Computed values

| Crystal | Space group | Case | Theory | Result | expt. |
|---|---|---|---|---|---|
| hexagonal IrAl₆Si₂ | P-62m, #189 | - | DFT (r2SCAN) | stiffness coefficient c11 220 GPa; stiffness coefficient c12 81.6 GPa; stiffness coefficient c13 50.6 GPa; stiffness coefficient c33 188 GPa; stiffness coefficient c44 58.3 GPa | - |
| rhombohedral ZnB₂SiO₆ | R-3, #148 | - | DFT (r2SCAN) | average electron effective mass 0.66 m₀ | - |
| rhombohedral BaCeO₃ | - | - | DFT (r2SCAN) | volume per atom 17 Å3/atom | volume = 17.32 Å³/atom (diffraction) |
| monoclinic Ca₂Nb₂O₇ | C2/m, #12 | (1 1 0) slab, t_film = 5.5 Å | sX-LDA | surface IP 8.2 eV | - |